Simulation summary

| crystal | space group | system | method | remark | result | lab value |
|---|---|---|---|---|---|---|
| AsTeI | C2/m | - | r2SCAN+rVV10 | - | volume 32 Å³/atom | - |
| AlB2-type ZrB2 | - | - | PBE | - | volume 10 Å³/atom | volume = 10.18 Å³/atom (diffraction) |
| Ca4Fe4O11 | Pm | - | r2SCAN | - | density 4.30 g/cm³; cohesive energy 5.39 eV/atom | - |
| BaSi3P2S4 | P1 | - | r2SCAN+rVV10 | - | density 3.09 g/cm³; energy above competing phases 82 meV/atom; cohesive energy 4.50 eV/atom | - |
| NaSnTa2S4 | P3m1 | - | phonons alone in PBEsol, at 300 K | - | mean free path of electrons at 300 K 7.9 nm | - |
| AuBiTe2 | P3m1 | - | revPBE | - | density of states within about 0.2 eV of the Fermi level 0.272 states/eV per atom | - |
| ordered In0.75Ga0.25N | Pm | +3% strain applied along the [010] axis | MACE-MPA-0 (machine-learned potential) | - | energy relative to the unstrained cell 6.199 meV/atom; uniaxial stress, positive in tension 4.394 GPa | - |
| TlInTe | P-3m1 | - | PBEsol | - | formation energy -0.2 eV/atom | - |
| DyCl3 | C2/m | - | HSE06 | 4f levels left out | theoretical least direct gap 6.09 eV | - |
| MgMn3As2 | P4/nmm | double counting: fixed, kelvin: 600 | PBEsol+DMFT at 600 K with a fixed double counting | - | magnetic ions' share of the states at the poorer edge of the gap by DMFT, taken as 0 if there is no gap or a wide band sets it 0.0 % | - |
| CoMnFeF6 | Cm | - | r2SCAN+U | - | theoretical band gap 2.4 eV | - |
| blue gold (AuIn2) | - | at a pressure of 4 GPa | PBEsol | - | resistivity at 300 K 6 μΩ cm | AuIn2 (Fm-3m) at ambient pressure: resistivity = 8 μΩ cm (295 K, quoted from Jan et al.) |
| cubic K2LiAlF6 | Fm-3m | - | r2SCAN | - | magnetic moment 0.0 μB/atom | - |
| Hf2Au | I4/mmm | - | r2SCAN | - | resistivity times mean free path, ρλ (in the basal plane) 19.39 10⁻¹⁶ Ω m²; resistivity times mean free path, ρλ (along c) 31.68 10⁻¹⁶ Ω m² | - |
| SrSnSiO5 | C2/c | - | r2SCAN | - | density 5.05 g/cm³; cohesive energy 5.73 eV/atom | - |
| MgIn2Se4 | Imma | - | r2SCAN+rVV10, averaged at 300 K | - | mean hole mass 1.04 mₑ | - |
| Zn–O in Al9Ga27N36 | - | - | VASP (PBE+U) | - | level above the valence edge 0.07915 eV; log10 of the hole capture coefficient -6.94 cm³/s; DLTS peak temperature 43.9 K; radiative electron capture coefficient 7.90 10⁻¹³ cm³/s | - |
| HgGaAlO4 | R3m | - | LDA | doubtful | hole mass (harmonic mean over directions) 0.862 m_e | - |
| Y3Ni2Ge4 | C2/m | - | r2SCAN | - | formation energy -0.8 eV/atom | - |
| NaSrRu2O6 | I4/mmm | - | r2SCAN | - | largest atomic moment 1.33 μB; magnetisation 0.50 T; size of the spin polarisation at Fermi level 86 %; lead of parallel spins over the best other order 49 meV per magnetic atom | - |
| ordered Sr0.25Ca0.75F2 | Pm-3m | ε = +3% along [111], all other strain components zero | PBEsol | - | static dielectric constant 9 | - |
| NiRhAl2 | P4/mmm | - | PBEsol | - | density of states within about 0.2 eV of the Fermi level 0.503 states/eV per atom; mean Fermi velocity 5.285 10⁵ m/s; Drude plasma energy (mean over directions) 6.063 eV; Drude plasma energy (in the basal plane) 6.694 eV; Drude plasma energy (along c) 4.548 eV; resistivity times mean free path, ρλ (mean over directions) 8.485 10⁻¹⁶ Ω m² | - |
| Rb2PtSe2 | Immm | on the lattice of Rb2PtS2 | BLYP | - | theoretical band gap 1.1 eV | - |
| Ba2Mg2SiAs4 | Ibam | - | r2SCAN | - | density 4.50 g/cm³; cohesive energy 3.58 eV/atom | - |
| RbPdPb | F-43m | - | r2SCAN | - | density 6.18 g/cm³; energy above competing phases 170 meV/atom; cohesive energy 2.70 eV/atom; states at Fermi level 0.03 per eV per atom | - |
| NaTa(BO3)2 | R-3 | - | HSE06 | - | theoretical band gap 5.7 eV | - |
| Tl3FeF6 | Fm-3m | - | r2SCAN+U | - | density 7.01 g/cm³; energy above competing phases 33 meV/atom | - |
| Mo4Co2N | Fd-3m | - | r2SCAN | the magnetic order is undecided | largest atomic moment 1.11 μB; magnetisation 0.30 T; size of the spin polarisation at Fermi level 10 %; lead of parallel spins over the best other order 0.0 meV per magnetic atom | - |
| ordered HgSe0.75S0.25 | P-43m | - | PBE | - | energy of mixing from HgS and HgSe in the F-43m structure 3.636 meV/atom | - |
| KSbP2S6 | P2_1 | - | HSE06 | - | theoretical band gap 3.1 eV | optical gap = 2.9 eV (give or take 0.1, at room temperature, by diffuse reflectance, on a powder) |
| HfTiMo | Cmcm | - | r2SCAN | - | theoretical band gap 0.0 eV | - |
| Ta2Nb4AsP5 | Imm2 | +2% uniaxial strain along [001] | PBEsol | - | energy relative to the unstrained cell 3.564 meV/atom; uniaxial stress, positive in tension 3.704 GPa | - |